Measurements on Ba2Mn(BO2)6 (R-3, hexagonal axes, 63 atoms per cell, diffraction structure determination) yield a cell volume V of 742 Å³.
Measurements on Pu2O3 (cubic, Ia-3, Z = 16) yield a cell volume V of 1342 Å³.
By experiment, one obtains for H8C4NCl (P21/c, Z = 4, 150 K, diffraction) a cell volume V of 608.8 Å³.
By experiment, one obtains for CrGe (FeSi type, P213, 8 atoms per cell) a cell volume V of 109.2 Å³.
By experiment, one obtains for HgIn2Te4 (defect chalcopyrite (uncertain), I-4, Z = 2, 298 K) a cell volume V of 473.4 Å³.
By experiment, one obtains for Cs2VP2O8 (Pnma, Z = 4, diffraction) a cell volume V of 916 Å³.
Measurements on PtO (tetragonal, P42/mmc, Z = 2) yield a cell volume V of 49.35 Å³.
By experiment, one obtains for KCd13 (NaZn13 type (D2_3), Fm-3c, 112 atoms per cell) a cell volume V of 2617 Å³.
Measurements on Os (hexagonal, P63/mmc, 2 atoms per cell) yield a cell volume V of 28.15 Å³.
Measurements on Na3MoCl6 (P-31c, 20 atoms per cell, single crystal, 293 K, single-crystal X-ray diffraction) yield a cell volume V of 501 Å³.
Measurements on LiB(CN)4 (cubic, P-43m, 10 atoms per cell) yield a cell volume V of 164.2 Å³.
Measurements on PuSn3 (Pm-3m, Z = 1, diffraction) yield a cell volume V of 99.25 Å³.
By experiment, one obtains for Ti4P3 (cubic, I-43d, 28 atoms per cell) a cell volume V of 409.3 Å³.
Measurements on MgSb2H2F14 (Pnma, Z = 4, diffraction) yield a cell volume V of 1074 Å³.
Measurements on K2SiF6 (P63mc, 18 atoms per cell) yield a cell volume V of 254.9 Å³.
By experiment, one obtains for LiAlO2 (P41212, 16 atoms per cell, single crystal, 298 K, single-crystal neutron diffraction) a cell volume V of 167.1 Å³.